Task: estimate the WC result for TiS [P63/mmc] (-1.2% uniaxial strain along [1-100]).
Answer: DOS within ~0.2 eV of EF 0.613 states/eV per atom and mean magnitude of the group velocity on the Fermi surface 2.694 10⁵ m/s

Q: What does r2SCAN+U give for Ni2O5P [Pnma, no. 62]?
A: The Vzz(P) is -3.18 ×10²¹ V/m² and the P quadrupolar asymmetry parameter ηQ is 0.03.

Q: What does MACE-MPA-0 (machine-learned potential) give for CuPdLa2Ge2 [P-6m2, no. 187]?
A: The minimum optical phonon frequency ω_min at the Γ point (imaginary modes negative) is 43.31 cm^-1.

Q: What does r²SCAN give for Ga2MgSr5 [I4/mcm, no. 140]?
A: The intraband plasma frequency is 2.16 eV, the root-mean-square Fermi velocity is 2.84 ×10⁵ m/s, the ρλ is 32.2 ×10⁻¹⁶ Ω m², the lowest free-carrier plasma energy is 1.81 eV, the maximum plasma frequency is 2.32 eV and the resistivity × MFP along the best axis is 28.7 ×10⁻¹⁶ Ω m².

Q: What does r²SCAN give for Ru3Ta [I4/mmm, no. 139]?
A: The ωp is 6.1 eV, the rms Fermi velocity is 0.46 ×10⁶ m/s, the DOS at EF summed over both spin channels is 0.96 per eV per atom, the electron-phonon coupling strength is 0.74, the transport electron-phonon coupling constant is 0.73 and the phonon energy at which the cumulative transport electron-phonon coupling reaches half its total is 17 meV.

Q: What does GGA-PBEsol give for Ga3CuNi2 [P-3m1, no. 164]?
A: The minimum optical phonon frequency ω_min at the Γ point (imaginary modes negative) is 85.66 cm^-1.

Q: What does PET-OMat-S (machine-learned potential) give for BiAgCa [P-6m2, no. 187] (remark: without LO-TO splitting)?
A: The highest optical phonon frequency at Γ is 163 cm^-1.

Task: estimate the r²SCAN result for CsHS2O6F2 [C2/c].
Answer: size of the H NMR quadrupolar coupling CQ 0.038 MHz, maximum hydrogen nuclear quadrupole resonance (NQR) frequency 0.035 MHz, Vzz(S) 9.09 ×10²¹ V/m², S quadrupolar asymmetry parameter ηQ 0.57, size of the S NMR quadrupolar coupling CQ 15.3 MHz and maximum sulfur nuclear quadrupole resonance (NQR) frequency 8.03 MHz

Q: What does HSE give for Ti6O [P-31m] (-2% uniaxial strain along [11-20])?
A: The mean atomic volume is 15 Å3/atom.
Measurements on unstrained Ti6O (P-31m) find a volume of 15.43 Å³/atom (diffraction).

Q: What does r2SCAN+rVV10 give for AuRbI2Br [C2/m, no. 12]?
A: The Vzz(Rb) is -1.78 ×10²¹ V/m², the Rb quadrupolar asymmetry parameter ηQ is 0.25, the size of the Rb NMR quadrupolar coupling CQ is 5.74 MHz, the maximum rubidium nuclear quadrupole resonance (NQR) frequency is 2.90 MHz, the Vzz(I) is 82.1 ×10²¹ V/m² and the I quadrupolar asymmetry parameter ηQ is 0.05.

Task: estimate the r2SCAN+rVV10 result for rubidium calcium fluoride (100) (Pm-3m) on Si2CN4(100) (Aea2).
Answer: W_sep 1.02 J/m^2, shortest distance across the interface 1.66 Å and interface dipole potential -1.90 eV

Task: estimate the PET-OMat-S (machine-learned potential) result for HgCu2SiS2Se2 [P1, no. 1].
Answer: mean atomic volume 21 Å3/atom